First-principles data

1. GeMg$_2$O$_4$ (I4/mmm), under an applied pressure of 16 GPa: HSE06 calculated energy band gap 5.09 eV; vs experiment: GeMg2O4 (spinel, Fd-3m): optical gap 5.1 eV (film, spectroscopic ellipsometry)
2. AgCdCuGeS$_2$Te$_2$ (C2): r2SCAN volumetric mass density 5.492 g cm⁻³, mean nearest-neighbor separation 2.441 Å, length of lattice vector a 8.344 Å, unit-cell edge length b 11.46 Å, c-axis lattice parameter 5.888 Å, lattice angle β of the conventional cell 133.4 degrees
3. C (Fd$\bar{3}$m), copper on a lattice site: DD-RSH-CAM relaxation energy for electron capture in charge state 0 0.19 eV, average phonon energy for electron capture in charge state 0 102 meV, lower-bound Huang-Rhys factor for capture of an electron by the defect with charge 0 1.8
4. LuO$_4$W (P2/c): r²SCAN+U B/G 2.35, longitudinal wave velocity 5.28 km s⁻¹, S-wave velocity V$_S$ 2.75 km s⁻¹, average elastic wave velocity v$_m$ 3.08 km s⁻¹, Debye temp. 403 K, minimum lattice thermal conductivity κ$_{min}$ 1.2 W m⁻¹ K⁻¹
5. montroydite (HgO) (Pnma), -2.4% biaxial strain in the (010) plane, other dimensions held: LDA (remark: doubtful: it relaxed to a cell whose proportions differ from the given one's by over 8%) direction-averaged hole mass m$_h$ (harmonic mean) 0.637 m₀, strain energy 13.90 meV atom⁻¹, direction-averaged in-plane stress σ$_{ip}$ (positive for tension) -7.147 GPa
6. KIO2F2 (Pca21): r²SCAN shifted to the HSE06 gap static refractive index n(0) 1.68, electronic dielectric constant 2.84, refractive index n (λ = 589 nm) 1.71, optical birefringence (λ → ∞) 0.025, Δn at 589 nm 0.031, Abbe number V$_d$ 35; vs experiment: refractive index 1.597 (at 1064 nm, greatest principal value)
7. SrF$_2$ (111)/MgO (100): r²SCAN+rVV10 ideal work of separation 0.467 J m⁻², shortest interfacial contact distance 2.13 Å, interface dipole potential step ΔV -0.203 eV
8. Ba$_2$HfTe$_5$Zn (Cmc2$_1$): r²SCAN+rVV10 m$_e$*[100] 0.17 m₀, electron effective mass along [001] 1.2 m₀, electron effective mass along the b axis 4.5 m₀
9. CoIn$_2$O$_6$Sr$_2$ (C2/m): PBEsol volume per atom 14.9 Å³ per atom
10. MgN$_3$ScZr (Imm2): HSE06 calculated E$_g$ (direct) 2.11 eV, calculated band gap with SOC 1.41 eV
11. CGe$_{11}$Mn$_{12}$O$_{36}$ (P1): HSE06 E$_{form}$ -1.80 eV/atom
12. AuBaGa$_2$, (11$\bar{2}$0)-oriented film, ca. 9 Å thick, in the ordered crystal's own setting: PBEsol WF 3.13 eV
13. BrGaTe (Pnnm), carriers: electrons, per-atom: 0.05: PBEsol SC transition temperature (electron-doped, 0.05 e⁻/atom) 12.6 K, anisotropic T$_c$ at a doping of 0.05 electrons per atom 12.9 K, electron-phonon coupling constant λ at a doping of 0.05 electrons per atom 2.09, ω$_{log}$ at an electron doping of 0.05 e/atom 6.0 meV
14. LiPaSc$_2$Se$_6$ (R3): r²SCAN+rVV10 number of 3d electrons per scandium atom in filled states 1.6, number of 6d electrons per protactinium atom in filled states 2.7, number of 5f electrons per protactinium atom in filled states 1.7, occupied Pa 5f band center relative to the valence band maximum -0.80 eV, number of 4p electrons per selenium atom in filled states 4.6, occupied Se 4p band center relative to the valence band maximum -1.61 eV
15. Cd$_3$MgSe$_4$ (P$\bar{4}$3m): HSE06 calculated energy band gap 1.98 eV
16. F$_6$GeNi (R$\bar{3}$): MACE-MPA-0 (machine-learned potential) lowest ω$_{opt}$(Γ) (< 0 if imaginary) 135.6 cm^-1
17. Fe$_{14}$GaMo (Cmmm): r2SCAN E$_{form}$ 0.01 eV/atom
18. B20 GaPd: RPBE E$_{form}$ -0.63 eV/atom; vs experiment: formation enthalpy -143 kJ/mol (by high-temperature direct synthesis calorimetry)
19. InAl3P4 (P-43m), P on In's site: r²SCAN with HSE06 band edges full width at half maximum of the emission band at 300 K for hole capture at charge +1 0.28 eV
20. Au$_4$La$_2$O$_2$Ti (Pnma): r2SCAN E$_{form}$ -1.75 eV/atom
21. C10H6O2 (P-1): HSE06+D3 volume per atom 10.2 Å³ per atom
22. IrNi$_3$Sc$_2$Si$_4$ (P$\bar{4}$m2): r2SCAN absorptive part of the interband relative permittivity at 0.5 eV 25, absorptive part of the interband relative permittivity at 0.75 eV 29, absorptive part of the interband relative permittivity at 1 eV 23, absorptive part of the interband relative permittivity at 1.25 eV 21, absorptive part of the interband relative permittivity at 1.5 eV 22, absorptive part of the interband relative permittivity at 2 eV 15
23. Hg$_2$Se$_4$Si (I$\bar{4}$): r²SCAN+rVV10 modulus of rigidity (G) 19 GPa, Young's modulus E 49 GPa
24. WSe$_2$ (0001)/Bi$_2$O$_2$Se (112): r²SCAN+rVV10 ideal work of separation 0.391 J m⁻², shortest interfacial contact distance 3.36 Å, interface dipole potential step ΔV -0.0224 eV